First-principles data

Compound; Space group; System; Method; Remark; Result; experiment
Ba4SnS5; I4/m; -; LDA; -; volume 29.4 Å³/atom; -
CsCl-type ScIr; -; conduction-band electrons; HSE06+SOC; -; "highest power factor over relaxation time (300 K) 3.0 ×10¹⁰ W/(m K² s); highest power factor over relaxation time (600 K) 23 ×10¹⁰ W/(m K² s); highest power factor over relaxation time (900 K) 58 ×10¹⁰ W/(m K² s)"; -
SrPdAl2; Cmcm; -; r²SCAN; -; "colour CIELAB (L*) 73; colour CIELAB (a*) 10; colour CIELAB (b*) 5; colour CIELAB (C*) 11"; -
AlIrCl6; C2; gap: HSE06; the Bethe-Salpeter equation (on r2SCAN's bands); -; "binding energy of the lowest singlet exciton by the Bethe-Salpeter equation 1.999 eV; height of the first bright exciton above the lowest singlet 1496 meV; separation of the lowest singlet from the first that isn't dark 609 meV; total oscillator strength of the first bright exciton 0.30 per nm³; best-polarised oscillator strength of the first bright exciton 0.4 per nm³; height of the lowest singlet exciton above the lowest triplet 405.0 meV"; -
HoAlO3; Pnma; (121) surface; r2SCAN+U; 4f levels left out; surface ionization energy 6.68 eV; -
MgNbN2; I4_1/amd; -; r²SCAN; -; volume 10.2 Å³/atom; -
2H-ZnS; -; -; PET-OMAD-S (machine-learned potential); -; "mean lattice thermal conductivity at 300 K 41.80 W/(m K); lattice thermal conductivity across the c axis at 300 K 41.55 W/(m K); lattice thermal conductivity along the c axis at 300 K 42.30 W/(m K); mean lattice thermal conductivity at 300 K with a single isotope of each element 47.76 W/(m K)"; "ZnS (F-43m): thermal conductivity 27 W/(m K) (300 K); ZnS (wurtzite, P63mc): thermal conductivity 27 W/(m K) (in the basal plane)"
Ca3Ga2N4; C2/c; Si substituting for Ga; DD-RSH-CAM; further charges may be stable; "transition level above valence band (+1/-1) 3.49 eV; transition level below conduction band (+1/-1) 0.04 eV"; -
Al2O3; R-3m; -; r²SCAN; -; magnetic moment 0.00 μB/atom; -
K2CdBrCl3; Immm; -; r2SCAN+rVV10; -; "nearest neighbours (Cd–Cl) 2.58 Å; nearest neighbours (Cd–Br) 2.70 Å; nearest neighbours (K–Cl) 3.02 Å"; -
TaNb; Fd-3m; -; r²SCAN; -; "lattice constant a 6.607 Å; density 12.61 g/cm³; mean distance to the nearest neighbour 2.861 Å"; -
CaMg4Pt2; P4_2/mnm; -; r²SCAN; -; resistivity times mean free path along worst axis 16.6 ×10⁻¹⁶ Ω m²; -